With r2SCAN meta-GGA, we obtain for Zr3TiN (No. 221) a logarithmic volume derivative of the magnetic moment of 2.34 and a bulk modulus under hydrostatic loading of 140 GPa. Calculations on Eu7Cl2F12 (P-6) with r2SCAN meta-GGA yield a logarithmic volume derivative of the magnetic moment of 0.01 and a bulk modulus under hydrostatic loading of 72.4 GPa. Calculations on VO2 (vanadium dioxide) (No. 2) with r2SCAN+U yield a logarithmic volume derivative of the magnetic moment of 0.49 and a bulk modulus under hydrostatic loading of 118 GPa. As measured, VO2 (monoclinic M1, P21/c) has a bulk modulus of 194 GPa (single crystal, 300 K, single-crystal XRD equation of state). Calculations on RhSnRuO6 (No. 102) with r2SCAN meta-GGA yield a logarithmic volume derivative of the magnetic moment of 1.51 and a bulk modulus under hydrostatic loading of 237 GPa. Calculations on V5As3 (I4/mcm) with r2SCAN meta-GGA yield a logarithmic volume derivative of the magnetic moment of 7.65 and a bulk modulus under hydrostatic loading of 115 GPa. With r2SCAN meta-GGA, we obtain for V11W2 (No. 166) a logarithmic volume derivative of the magnetic moment of 5.71 and a bulk modulus under hydrostatic loading of 180 GPa. Calculations on LaZnNiFeO6 (Cm) with r2SCAN+U yield a logarithmic volume derivative of the magnetic moment of 0.42. Calculations on Hf3TaV8 (No. 156) with r2SCAN meta-GGA yield a logarithmic volume derivative of the magnetic moment of 13.4 and a bulk modulus under hydrostatic loading of 123 GPa. With r2SCAN meta-GGA, we obtain for Ti3FeRu4 (P4/mmm) a logarithmic volume derivative of the magnetic moment of 0.51 and a bulk modulus under hydrostatic loading of 227 GPa. Calculations on Ti3Zn2O (P4132) with r2SCAN meta-GGA yield a logarithmic volume derivative of the magnetic moment of 2.14 and a bulk modulus under hydrostatic loading of 153 GPa. With r2SCAN+rVV10, we obtain for EuAgBi (No. 194) a logarithmic volume derivative of the magnetic moment of -0.02 and a bulk modulus under hydrostatic loading of 39.3 GPa. Calculations on VCrIr6 (P-6m2) with r2SCAN meta-GGA yield a logarithmic volume derivative of the magnetic moment of 3.83 and a bulk modulus under hydrostatic loading of 326 GPa.